PdGa5 (I4/mcm, 24 atoms per cell, powder XRD) | measured | volume of the unit cell 413.5 Å³